Calculated properties

Measurements on Cu3NbSe4 (P-43m) find a smallest direct gap of 2.45 eV (powder, optical absorption). We ran r2SCAN0 on sulvanite-type Cu₃NbSe₄ (on the r2SCAN structure) and found that its calculated least direct gap is 3.57 eV.
We ran DFT-HSE06 on Sc2PS [C2/m] and found that its volume is 18.1 Å³ per atom.
When VPtAl [P6₃/mmc] (spins alternating (0001) planes) is calculated with DFT-r2SCAN (remark: doubtful: this method may have relaxed the cell to another structure than the given one), the magnetic moment is 0.02 μB per atom.
We ran DFT-HSE06 on SrPb₂CrCl₈ [P2/m] and found that its calculated band gap is 3.06 eV.
When a-(HfO₂)₀.₇₃₄(Al₂O₃)₀.₁₅₈(Ta₂O₅)₀.₁₀₈ is calculated with r2SCAN+rVV10 (remark: a learned potential made the glass), the Cahill-Pohl minimum thermal conductivity at 300 K is 0.96 W/(m K), the Cahill-Pohl minimum thermal conductivity at high temperature is 1.1 W/(m K), the longitudinal speed of sound is 4.85 km/s and the transverse speed of sound is 2.63 km/s.
When La2Al2GeS8 [Cmc21] (at 300 K) is calculated with DFT-r2SCAN, the lattice thermal conductivity (a) is 2.2 W/(m K), the lattice thermal conductivity (b) is 2.2 W/(m K) and the lattice thermal conductivity (c) is 1.4 W/(m K).
When CsPb₅ScO₁₂ [C2/m] is calculated with G0W0 from r2SCAN, the calculated band gap by G0W0 is 2.09 eV.
We ran DFT-r2SCAN on dilute-limit Ag incorporation in eta-W₃Fe₃N (remark: it replaces W; with a chemical potential of 0.0 eV for the replaced atom) and found that its heat of solution from its element is 1.64 eV.
When Sc₅P₃ [P6₃/mcm] (wavelength: 520, thickness: 10) is calculated with r2SCAN+rVV10, the yellowness b* is 2, the chroma C* is 8, the share of sunlight that a flat surface absorbs is 53 %, the transmittance of daylight through a film 10 nm thick is 44 %, the width of the hyperbolic range of photon energy is 0.00 eV and the contrast of the reflectance between polarisations at 520 nm is 2 points.
When a-In₂O₃–ZnO–SnO₂ (63.9 mol% In₂O₃, 21.3 mol% ZnO, 14.8 mol% SnO₂) is calculated with r2SCAN+rVV10 (remark: a learned potential made the glass), the electronic dielectric constant is 4.55 and the static dielectric constant is 16.5.
We ran DFT-r2SCAN on LiTl(CO₃)₂ [R-3] and found that its formation energy is -1.47 eV per atom.
We ran r2SCAN+U on Cr₂AsO₆ [P4₂/mnm] and found that its elastic constant (C11) is 329 GPa, its elastic constant (C12) is 206 GPa, its elastic constant (C13) is 155 GPa, its elastic constant (C33) is 535 GPa, its elastic constant (C44) is 133 GPa and its elastic constant (C66) is 232 GPa.
When Hf₂CN [P4/mmm] is calculated with DFT-r2SCAN, the spin polarisation of the current, negative for the minority spin is 0.00 %, the lowest plasma frequency of any direction is 6.41 eV, the highest plasma frequency of any direction is 6.85 eV, the resistivity times mean free path is 11.3 10⁻¹⁶ Ω m², the resistivity times mean free path, along the best axis is 10.7 10⁻¹⁶ Ω m² and the resistivity times mean free path, along the worst axis is 11.6 10⁻¹⁶ Ω m².
We ran TASK on LiTiPdIn [F-43m] and found that its electron effective mass is 1.54 electron masses.
We ran DFT-r2SCAN on Ba₂AlGe₂ [Ibam] and found that its mean Bader basin volume (Ba) is 31.4 Å³, its mean Bader basin volume (Al) is 10.9 Å³ and its mean Bader basin volume (Ge) is 43.5 Å³.
We ran DFT-r2SCAN on Pb₄CdSTe₄ [R-3m] and found that its lowest optical phonon at the zone centre (negative if imaginary) is 24.60 cm⁻¹.
When Li₅PtO₅ [C2/m] is calculated with DFT-r2SCAN, the mean spins with what they induce (Pt) is 0.99 μB.
As measured, TiSi (Pnma) has a = 6.55, b = 3.64, c = 4.99 Å (published cell of synthetic TiSi, on the paper's own axes). When FeB-type TiSi [Pnma] is calculated with rev-vdW-DF2, the lattice constant a is 6.511 Å, the lattice constant b is 3.636 Å and the lattice constant c is 4.990 Å.
We ran DFT-r2SCAN on TlScCr₂O₈ [P-3m1] and found that its nearest neighbours (Cr–O) is 1.60 Å, its nearest neighbours (Sc–O) is 2.08 Å and its nearest neighbours (Tl–O) is 2.96 Å.
We ran r2SCAN+rVV10 on RaCaAs₂ [P-6m2] and found that its electrons per atom (filled shells, As 4s) is 1.8, its band centre from the Fermi level (filled shells, As 4s) is -9.98 eV, its electrons per atom (filled shells, As 4p) is 4.5 and its band centre from the Fermi level (filled shells, As 4p) is -1.91 eV.
When ordered Cd₀.₅Hg₀.₂₅Zn₀.₂₅Te [Amm2] is calculated with PET-OMAD-S (machine-learned potential), the bulk modulus is 42 GPa.
When Ti5Ru3 [Im-3m] is calculated with HSE12s, the lowest optical phonon at the zone centre (negative if imaginary) is 167.8 cm⁻¹.
We ran DFT-r2SCAN on BaCu(CO₃)₂ [P-1] and found that its energy above hull is 17 meV/atom, its cohesive energy is 5.61 eV/atom and its density is 4.04 g/cm³.
When Na₃Ti₂VO₆ [P-1] is calculated with r2SCAN+U, the nearest neighbours (Ti–O) is 1.92 Å, the nearest neighbours (V–O) is 2.12 Å and the nearest neighbours (Na–O) is 2.31 Å.